DFT results

According to WC, a neutral missing vanadium atom in α-Li7VN4 (cell size N_atoms = 48) has a computed maximum bandgap in the neighbourhood of the Fermi energy of 2.010 eV and a computed gap between the highest occupied and lowest unoccupied levels of 0.000 eV.
According to HSE06, Cs4HCl2Br (P2/m, no. 10) has a computed maximum bandgap in the neighbourhood of the Fermi energy of 4.226 eV and a computed gap between the highest occupied and lowest unoccupied levels of 4.226 eV.
According to r2SCAN+D3(BJ), a neutral S self-interstitial in Hf2Zr2S5Se3 (P3m1, no. 156) (cell size N_atoms = 36) has a computed maximum bandgap in the neighbourhood of the Fermi energy of 0.714 eV and a computed gap between the highest occupied and lowest unoccupied levels of 0.714 eV.
At the r2SCAN level, O-site C in zircon-type ScVO4 (I41/amd, no. 141) (substituted fraction x = 1/24) shows a computed maximum bandgap in the neighbourhood of the Fermi energy of 1.588 eV and a computed gap between the highest occupied and lowest unoccupied levels of 1.588 eV. As measured, undoped ScVO4 (I41/amd) has an optical gap of 3.49 eV (77 K, lowest band of the luminescence excitation spectrum).
According to PBEsol+D3(BJ), Hg2Zn5S6Se (Cm, no. 8) has a computed maximum bandgap in the neighbourhood of the Fermi energy of 0.686 eV and a computed gap between the highest occupied and lowest unoccupied levels of 0.686 eV.
At the HSE06 level, Cd4S3Se (Pm) shows a computed maximum bandgap in the neighbourhood of the Fermi energy of 1.893 eV and a computed gap between the highest occupied and lowest unoccupied levels of 1.893 eV.
At the TASK level, LaZn3N3 (P63/mmc) shows a computed maximum bandgap in the neighbourhood of the Fermi energy of 1.558 eV and a computed gap between the highest occupied and lowest unoccupied levels of 1.558 eV.
At the LC-ωPBE level, a neutral missing Zn atom in K2ZnPo2 (Ibam, no. 72) (cell size N_atoms = 30) (remark: doubtful) shows a computed maximum bandgap in the neighbourhood of the Fermi energy of 5.215 eV.
At the PBEsol level, Ga6Al2NP7 (Pm, no. 6) shows a computed maximum bandgap in the neighbourhood of the Fermi energy of 0.720 eV and a computed gap between the highest occupied and lowest unoccupied levels of 0.720 eV.
At the BLYP level, SrPb2Ti3O9 (Pm) shows a computed maximum bandgap in the neighbourhood of the Fermi energy of 2.122 eV and a computed gap between the highest occupied and lowest unoccupied levels of 2.122 eV.
At the PBEsol level, a neutral missing K atom in KLa2TaO6 (C2/m, no. 12) (cell size N_atoms = 40) shows a computed maximum bandgap in the neighbourhood of the Fermi energy of 3.961 eV and a computed gap between the highest occupied and lowest unoccupied levels of 0.000 eV.
At the HSE06 level, a neutral missing In atom (site 4 of 5) in ordered In0.625Al0.375Sb (Pm, no. 6) (cell size N_atoms = 32) shows a computed maximum bandgap in the neighbourhood of the Fermi energy of 0.768 eV and a computed gap between the highest occupied and lowest unoccupied levels of 0.000 eV.
According to HSE06, K2PbSeTe (P-1, no. 2) has a computed maximum bandgap in the neighbourhood of the Fermi energy of 1.597 eV and a computed gap between the highest occupied and lowest unoccupied levels of 1.597 eV.
According to HSE06, Ga substituting for Cd in Cd2SnO4 (Pbam) (1 in 8) has a computed maximum bandgap in the neighbourhood of the Fermi energy of 1.567 eV and a computed gap between the highest occupied and lowest unoccupied levels of 0.000 eV.
At the DD-r2SCANH level, a neutral Fe vacancy in CsFeCl4 (Pnma) (24-atom cell) shows a computed maximum bandgap in the neighbourhood of the Fermi energy of 4.199 eV, a computed gap between the highest occupied and lowest unoccupied levels of 4.199 eV, a total spin magnetic moment of the cell of 16 μ_B and a maximum atom-resolved spin moment of 4.180 μ_B.
At the r2SCAN+rVV10 level, Mg-site Ru (site 1 of 2) in beta-MgMoO4 (substituted fraction x = 1/4) shows a computed maximum bandgap in the neighbourhood of the Fermi energy of 2.112 eV and a computed gap between the highest occupied and lowest unoccupied levels of 1.313 eV. Experimentally, undoped MgMoO4 (C2/m) has a band gap of 4.97 eV (single crystal, optical absorption edge).
At the HSE06 level, BaSn3S4 (Pm, no. 6) shows a computed maximum bandgap in the neighbourhood of the Fermi energy of 1.311 eV and a computed gap between the highest occupied and lowest unoccupied levels of 1.311 eV.
According to HSE06, Bi-site Sb in LaCu2BiO2Se2 (P4mm, no. 99) (substituted fraction x = 1/4) has a computed maximum bandgap in the neighbourhood of the Fermi energy of 1.008 eV and a computed gap between the highest occupied and lowest unoccupied levels of 1.008 eV.
At the r2SCAN level, Ba4Te2PS7 (P1, no. 1) (dopants on mutually distant sites) shows a computed maximum bandgap in the neighbourhood of the Fermi energy of 0.592 eV and a computed gap between the highest occupied and lowest unoccupied levels of 0.592 eV.
At the HSE06 level, In4Ga3N7 (R3m, no. 160) shows a computed maximum bandgap in the neighbourhood of the Fermi energy of 1.002 eV and a computed gap between the highest occupied and lowest unoccupied levels of 1.002 eV.
According to HSE06, K2SnZrSe4 (P2/m, no. 10) has a computed maximum bandgap in the neighbourhood of the Fermi energy of 0.378 eV and a computed gap between the highest occupied and lowest unoccupied levels of 0.378 eV.
At the LDA level, Ir substituting for Si in chalcopyrite MgSiP2 (I-42d) (1 in 10) shows a computed maximum bandgap in the neighbourhood of the Fermi energy of 0.457 eV and a computed gap between the highest occupied and lowest unoccupied levels of 0.000 eV. Experiment gives undoped MgSiP2 (chalcopyrite, I-42d) a band gap of 2.03 eV.
At the SCAN+rVV10 level, BaGa2O4 (Ama2, no. 40) shows a computed maximum bandgap in the neighbourhood of the Fermi energy of 3.552 eV and a computed gap between the highest occupied and lowest unoccupied levels of 3.552 eV.
At the GW (G0W0@r2SCAN) level, S-site Te in Li2BaSiSSe3 (Cm, no. 8) (substituted fraction x = 1/8) shows a computed maximum bandgap in the neighbourhood of the Fermi energy of 3.370 eV and a computed gap between the highest occupied and lowest unoccupied levels of 3.370 eV.